With r2SCAN+rVV10, we obtain for CuGa4 (space group P4/mmm) a volume per atom of 17.0 Å^3/atom.
Calculations on In2TeBr (space group R-3m) with r2SCAN+rVV10 yield a volume per atom of 31.6 Å^3/atom.
Calculations on Cd5MgAs4 (space group P-42m, #111) with PBE yield a volume per atom of 26.5 Å^3/atom.
Calculations on FeY3O6 (space group R3, #146) with r2SCAN yield a volume per atom of 13.3 Å^3/atom.
With r2SCAN, we obtain for Be2Os2Si (space group I4/mmm, #139) a volume per atom of 11.4 Å^3/atom.
With r2SCAN+rVV10, we obtain for BiPbPt (space group Fmmm, #69) a volume per atom of 23.9 Å^3/atom.
With AM05, we obtain for NbMoCSi (space group P3m1) a volume per atom of 12.9 Å^3/atom.
Calculations on RbCN (space group Pmmn, #59) with r2SCAN yield a volume per atom of 26.3 Å^3/atom.
With r2SCAN+U+rVV10, we obtain for CrVO4H (space group Pm, #6) a volume per atom of 8.8 Å^3/atom.
Calculations on NbTi4C4N (space group R-3m, #166) with r2SCAN yield a volume per atom of 10.2 Å^3/atom.
Calculations on MnLiSb (space group P4/nmm, #129) with r2SCAN+rVV10 yield a volume per atom of 19.4 Å^3/atom.
When ZnF2 (P42/mnm) is measured, the volume is 11.55 Å³/atom (diffraction). Calculations on tetragonal ZnF2 with PBEsol yield a volume per atom of 11.6 Å^3/atom.